Q: What does HSE06 hybrid DFT give for Cs2ZrI4Br2 [C2/m, monoclinic]?
A: The theoretical minimum direct energy gap is 2.89 eV, the theoretical energy gap including spin-orbit interaction is 2.65 eV and the theoretical smallest same-k valence-to-conduction gap with SOC is 2.68 eV.

Q: What does r2SCAN meta-GGA give for Ba2Sr6Pt [Fm-3m, cubic]?
A: The net spin moment μ_S from a spin-orbit calculation is 0.19 μB per formula unit.

Task: estimate the r2SCAN meta-GGA result for Ba2CuZnO4 [P4/mmm, tetragonal] (remark: without LO-TO splitting).
Answer: highest Γ-point phonon frequency 772 cm⁻¹

Task: estimate the DFT (PBEsol) result for HP-ErAgSn (remark: doubtful: the differences between the cells may be largely numerical noise or rounding).
Answer: lattice constant a 7.263 Å and lattice parameter c 4.516 Å
When it is measured, a = 7.287, c = 4.456 Å.

Task: estimate the r2SCAN+D3(BJ) result for CH8N4O4Se [P-1] (on the lattice of CH8N4O4S) (remark: doubtful).
Answer: m_h* (harmonic average over directions) 4.973 m_0

Q: What does r2SCAN+rVV10 give for melt-quenched amorphous Sb–Te–Se (49 at.% Sb, 29 at.% Te and 22 at.% Se) (remark: a learned potential made the glass; this method failed its lab check; its conductivities tend to be low)?
A: The Allen–Feldman thermal conductivity κ_AF at T = 600 K is 0.171 W/mK.

Task: estimate the HSE06 hybrid DFT result for Sr2AlSiP [P21/m].
Answer: theoretical energy band gap 0.73 eV

Task: estimate the r2SCAN+rVV10 result for FrBrCl3 [P1].
Answer: conduction-band effective mass along the [1−10] axis 0.21 m_0